Calculated properties

Formula  Space group  Case  expt.  Functional  Result
Cu(0.12% Zr) with Σ5(310) grain boundaries and 130 nm grain size  -  -  -  PBE segregation energy in McLean's isotherm  solute concentration in the grain interior 0.032 at%
Ag2Cu7O8  Pmmm, #47  -  -  DFT (r2SCAN)  volume 11.4 A^3/atom
gadolinium(III) oxide  -  (0001) thin film, about 12 Å thick  -  DFT (PBEsol)  maximum spin magnetic moment on a single atom 6.777 Bohr magnetons
MoSeTe  P63mc  sheet, 4 layers  -  DFT-LDA  cleavage energy 0.34 J/m2
Mg2PtSi  F-43m, #216  -  -  DFT (r2SCAN)  formation enthalpy -0.37 eV/atom
CsVBr3  P63/mmc, #194  element: V  -  r²SCAN+U+V (U and V by linear response)  largest magnetic moment on any atom calculated with r2SCAN+U+V 2.62 Bohr magnetons
damiaoite (PtIn2)  -  -  volume = 21.48 Å³/atom (diffraction)  DFT (r2SCAN)  volume 21.9 A^3/atom
rutile-type PdF2  P42/mnm  -  density = 5.8 g/cm³ (tetragonal); PdF2 (phase not stated): cohesive energy = 3.46 eV per atom (heats of formation)  DFT (r2SCAN)  crystallographic density Dx 5.69 g cm⁻³; formation energy ΔEcp relative to the most competing phases -92 meV/atom; cohesive energy of the solid 3.36 eV/atom
Ni3Sc2S6  P-31m, #162  -  -  DFT (r2SCAN)  formation enthalpy -1.21 eV/atom
KH4F5  Cmcm, #63  -  -  r²SCAN+rVV10  volume 12.3 A^3/atom
zinc difluoride  P-3m1, #164  -  ZnF2 (P42/mnm): band gap = 7.0 eV  hybrid DFT (HSE06)  theoretical minimum direct energy gap 6.65 eV
V2CN  P-6m2, #187  -  -  DFT (PBEsol)  bulk modulus B 273 GPa